Calculated properties

When CdGe2S4 (space group I-4) is calculated with r²SCAN+rVV10, the enthalpy of formation is -0.33 eV atom⁻¹.
When Al2 Cu1 (space group No. 164) is calculated with PBEsol, the ρ is 4.540 g cm⁻³, the average nearest-neighbour interatomic distance is 2.543 Å, the unit-cell parameter a is 2.843 Å, the unit-cell parameter c is 6.141 Å and the ⟨d⟩ from the Cu site to its 6 NNs is 2.543 Å. Measurements on Al2 Cu1 (I4/mcm) find a density of 4.35 g/cm³.
When the (11-20) surface of wurtzite ZnS (space group P63mc) (9.5 Å film) is calculated with PBEsol, the surface electron affinity (EA) is 3.51 eV. Experimentally, ZnS (zincblende, F-43m) has a surface electron affinity of 3.9 eV.
When Cr1 Ga4 Hf1 V1 (space group No. 129) (compare: elements) is calculated with RPBE, the V0 (RPBE) is 15.59 Å^3/atom, the ΔEf (RPBE) is -0.220 eV atom⁻¹ and the highest RPBE on-site magnetic moment is 0.77 μB.
We ran PBEsol on AuIn2 (space group Fm-3m) (+1% biaxial strain in the (111) plane) and found that its unit-cell parameter a is 6.565 Å, its ρ is 10.02 g cm⁻³, its average nearest-neighbour interatomic distance is 2.824 Å, its d_min(In–first shell) is 2.824 Å, its longest In–neighbour distance in the first coordination sphere is 2.849 Å and its ε⊥ (normal to the (111) plane) is -1.044 %. As measured, unstrained AuIn2 (Fm-3m) has a density of 10.3 g/cm³. As measured, unstrained AuIn2 (fluorite, Fm-3m) has a = 6.52 Å (298 K).
We ran r2SCAN on LaB3C3 (space group Pm-3n) and found that its enthalpy of formation is -0.13 eV atom⁻¹.
When Be1 Ca1 H6 Ru1 (space group No. 156) is calculated with r2SCAN, the ρ is 2.74 g cm⁻³, the decomposition energy (negative if stable) is 41 meV per atom and the crystal binding energy relative to isolated atoms is 3.30 eV atom⁻¹.
We ran PBE on Hf2 Pd1 (space group No. 139) and found that its average volume per atom is 19.6 Å^3/atom. When Hf2 Pd1 (I4/mmm) is measured, the volume is 19.48 Å³/atom (diffraction).
When Ca2 O5 W1 (space group No. 14) is calculated with DD-r²SCANH with spin-orbit coupling, the calculated Eg is 5.64 eV.
When Li2 Si1 Zn1 (space group No. 194) is calculated with PBEsol, the e-ph-limited resistivity at 300 K, minimised over current direction is 12.25 μΩ-cm, the electrical resistivity anisotropy ratio (max/min) is 4.82, the ρph(77 K) from Ziman's resistivity formula is 1.87 μΩ-cm, the phonon-limited temperature coefficient of resistivity α (300 K) is 0.40 % per K, the Drude scattering time τ at 300 K is 27.3 fs and the PBEsol plasma energy is 3.28 eV.
We ran SevenNet-0+D3(BJ) (machine-learned potential) on a sheet of MoSeTe (space group R3m) (2 layers) and found that its cleaving energy is 0.58 J m⁻².
When alpha-CaF2 (-1% equibiaxial strain in (001)) is calculated with PBE+D3(BJ), the average volume per atom is 13.5 Å^3/atom. Experimentally, unstrained CaF2 (Fm-3m) has a volume of 13.59 Å³/atom (diffraction).
When Li3 Rb1 S4 Ti1 (space group No. 23) is calculated with r²SCANh, the average volume per atom is 22.4 Å^3/atom.
We ran r²SCAN+rVV10, from the Fermi surface on Li6 Si3 Zn1 (space group No. 187) and found that its directionally averaged Drude plasma energy is 3.36 eV.
When CsCdAs (space group P-6m2) is calculated with r2SCAN, the ρ is 5.04 g cm⁻³, the decomposition energy (negative if stable) is 22 meV per atom and the crystal binding energy relative to isolated atoms is 2.07 eV atom⁻¹.
We ran r2SCAN on Al1 O4 Pm1 Sr1 (space group No. 107) and found that its average volume per atom is 12.2 Å^3/atom.
We ran r2SCAN on theta-TaN (space group P-6m2) and found that its enthalpy of formation is -1.34 eV atom⁻¹. As measured, TaN (hexagonal) has a formation enthalpy of -252.5 kJ/mol.
We ran a learned potential, quasi-harmonic to first order, on a structure that the potential relaxed and DFT didn't on B2 K3 O6 Y1 (space group No. 58) and found that its MLIP-predicted CLTE at T = 300 K, averaged over the three axes is 7.6 ×10⁻⁶ K⁻¹, its thermodynamic Grüneisen parameter at 300 K computed with a machine-learned interatomic potential is 0.78, its thermal pressure coefficient at 300 K from a machine-learning potential is 1.58 MPa/K, its linear thermal expansion coefficient along the a axis at 300 K from a machine-learning potential is -3.6 ×10⁻⁶ K⁻¹, its linear thermal expansion coefficient along the b axis at 300 K from a machine-learned potential is 27.7 ×10⁻⁶ K⁻¹ and its αc (300 K, MLIP) is -1.1 ×10⁻⁶ K⁻¹.
When Mg1 N2 Si1 (space group No. 156) is calculated with PET-OMat-S (machine-learned potential), the C44 is 64.79 GPa, the Poisson's ratio νH in the Hill approximation is 0.257, the longitudinal acoustic velocity (polycrystalline average) is 9.253 km s⁻¹, the transverse elastic wave velocity in the polycrystal is 5.295 km s⁻¹ and the Debye temperature from elastic constants is 785.3 K. Measurements on Mg1 N2 Si1 (Pna21) find a Poisson's ratio of 0.246 (powder), a longitudinal speed of sound of 10.33 km/s (polycrystal), a transverse speed of sound of 5.99 km/s (polycrystal) and a Debye temperature of 900 K (polycrystal, from elastic constants).
When Au3 Cs4 F13 (space group No. 119) is calculated with r2SCAN, the ρ is 4.68 g cm⁻³ and the crystal binding energy relative to isolated atoms is 3.23 eV atom⁻¹.
When B4 Cr1 (space group No. 71) is calculated with LDA, the average volume per atom is 7.1 Å^3/atom. In experiments on it, the volume is 7.48 Å³/atom (293 K, diffraction).
When Ba2 Cl1 P1 (space group No. 166) is calculated with r²SCAN+rVV10, the ρ is 4.07 g cm⁻³, the decomposition energy (negative if stable) is -36 meV per atom and the crystal binding energy relative to isolated atoms is 4.32 eV atom⁻¹. In experiments on it, the density is 4.01 g/cm³ (anti-α-NaFeO2 type).
When a nanosheet of Bi2 Te3 (space group No. 166) (2L) is calculated with PBE+D3(BJ), the cleaving energy is 0.45 J m⁻².
When Si1 Ti1 V1 (space group No. 62) is calculated with r2SCAN, the ρ is 4.91 g cm⁻³, the decomposition energy (negative if stable) is -5 meV per atom, the crystal binding energy relative to isolated atoms is 5.39 eV atom⁻¹ and the density of states at the Fermi energy is 0.60 per eV per atom.